Computed values

Formula, Space group, System, Functional, Mean atomic volume [A^3/atom], lab value
Si2GeSn, P-4m2, +1% biaxial strain in the (001) plane, DFT-PBEsol, 24.3, -
half-Heusler MgCuBi, -, -, DFT-PBEsol, 21.2, -
CaAlSiH, "P3m1, No. 156", -, DFT-PBEsol, 16.7, -
shandite-type Ni3Sn2S2, R-3m, at 7.5 GPa, MACE-MPA-0 (machine-learned potential), 15.2, Ni3Sn2S2 (R-3m) at ambient pressure: volume 16.19 Å³/atom (diffraction)
AuIn2, "Fm-3m, No. 225", -, PET-MAD-S 1.6 (machine-learned potential), 23.7, volume 22.91 Å³/atom (diffraction)
antifluorite Li2Se, "Fm-3m, No. 225", -, DFT (LDA), 16.9, volume 18.05 Å³/atom (diffraction)
La2SbP, P4/mmm, -, PET-OMAD-S (machine-learned potential), 30.7, -
ordered Ba0.25Sr0.75, "Pm-3m, No. 221", -, DFT-PBEsol, 54.1, -